With hybrid DFT (HSE06), we obtain for BiGe7O15F (P1) (no spin) a calculated minimum direct band gap of 5.03 eV and a mass density of 3.98 g/cm^3.
Calculations on cubic silver tungstate with MS2 yield a calculated minimum direct band gap of 1.69 eV. In experiments on it, the band gap is 3.21 eV (powder, diffuse reflectance).
Calculations on Am(HF)(BF$_4$)$_2$F (P2$_1$/m, #11) with DFT (r2SCAN) yield a calculated minimum direct band gap of 0.58 eV and a calculated E$_g$ (with SOC) of 0.40 eV.
Calculations on Rb$_4$ICl$_3$ (I4/mmm, #139) with hybrid DFT (HSE06) yield a calculated minimum direct band gap of 5.47 eV, a calculated E$_g$ (with SOC) of 5.15 eV and a calculated minimum vertical band gap in the presence of SOC of 5.17 eV.